Q: What does r2SCAN+U give for Co2Ti3W(PO4)6 (space group R3)?
A: The electron m* (∥ c) is 26 m_e.

Task: estimate the r2SCAN+rVV10 shifted to the HSE06 gap result for C8H12ClNO6 (space group P-1).
Answer: refractive index in the long-wavelength limit 1.71, electronic dielectric constant 2.91, refractive index at 589 nm 1.74, zero-frequency electronic birefringence Δn(0) 0.243, double refraction for 589 nm light 0.273 and Abbe coefficient 31

Task: estimate the PET-MAD-S 1.6 (machine-learned potential) result for TaNi (space group P4/nmm).
Answer: lowest zone-center optical phonon frequency (negative if imaginary) 133.8 1/cm

Q: What does r2SCAN give for Ba2AuSi (space group Cmcm)?
A: The Fermi-level density of states is 0.60 per eV per atom.

Q: What does MACE-MPA-0 (machine-learned potential) give for dinickel germanide (space group P4/nmm) (+2% equibiaxial strain in (001))?
A: The mean atomic volume is 12.8 Å³/atom.

Task: estimate the r2SCAN with HSE06 band edges result for the point defect F_{O} in Ca2HfO4 (space group Pbam) (4h position, fractional coordinates 0.14, 0.81, 0.5, optimal growth conditions for forming this defect) (remark: further charges may be stable).
Answer: energy of defect formation with the Fermi level at the gap centre -1.06 eV

Q: What does r2SCAN with spin–orbit coupling give for Zr3Pd4As4 (space group Pm) (remark: The undoped crystal's own electrons and holes change the coefficient by 10 μV/K or more up to 10²⁰ per cm³ at 300 K, up to 10²¹ at 600 K and up to 10²¹ at 900 K, and the second set's often at heavier doping and lower temperature too. Those values, of which some even have their sign reversed, hang on the overlap, and on giving electrons and holes the same relaxation time. r2SCAN can close a real gap. HSE06 gives these bands no gap)?
A: The intrinsic carrier conc. (T = 300 K) is 2.9e+20 cm⁻³, the intrinsic carrier conc. (T = 600 K) is 3.5e+20 cm⁻³ and the intrinsic carrier conc. (T = 900 K) is 4.7e+20 cm⁻³.

Q: What does r2SCAN give for holmium oxysulfide (space group P-3m1)?
A: The mean atomic volume is 16.1 Å³/atom.

Task: estimate the r2SCAN+rVV10 with HSE06 band edges result for Pm-3m TiRu(100) on Immm Sr2PdO3(001) (remark: this method failed a lab check: a barrier's change between two metals on one substrate).
Answer: Schottky barrier to the conduction band 0.982 eV and Schottky barrier to the valence band 1.05 eV

Task: estimate the HSE06 result for the point defect Vac_{O} in a-Zr16.67Si16.67O66.67 (at.%) (site-averaged, E_F at the VBM, chemical potential referenced to molecular O2) (remark: this method failed its lab check; a learned potential made the glass).
Answer: formation energy of the +2 charge state -2.96 eV, formation energy of the +1 charge state 1.39 eV, formation energy of the 0 charge state 5.12 eV and formation energy of the -1 charge state 10.14 eV

Task: estimate the r2SCAN+rVV10 result for Fe6Co (space group R-3m).
Answer: bulk elastic modulus 193 GPa

Q: What does r2SCAN+SOC give for Hf2MoN3 (space group Immm) (remark: doubtful: it includes the strain energy of another functional's geometry)?
A: The enthalpy of formation is -1.38 eV per atom.

Q: What does r2SCAN+rVV10 give for Sn3SSe2Te3 (space group P3m1) (remark: doubtful: it relaxed to a cell whose proportions differ from the given one's by over 8%)?
A: The lowest zone-center optical phonon frequency (negative if imaginary) is 16.71 1/cm.

Task: estimate the r2SCAN result for Zr4ZnO2 (space group Cmcm).
Answer: mean Bader basin volume V_Bader of Zr 16.1 Å3, mean Bader basin volume V_Bader of Zn 22.2 Å3 and mean Bader basin volume V_Bader of O 10.9 Å3

Q: What does r2SCAN give for amorphous W58B37Ta5 (remark: a learned potential made the glass)?
A: The DC electrical resistivity at 300 K in the Kubo–Greenwood formalism is 170 micro-ohm cm.

Task: estimate the optB88-vdW result for Ni2VGa (space group Fm-3m).
Answer: lattice parameter a 5.794 Å
Measurements on it find a = 5.806 Å (diffraction).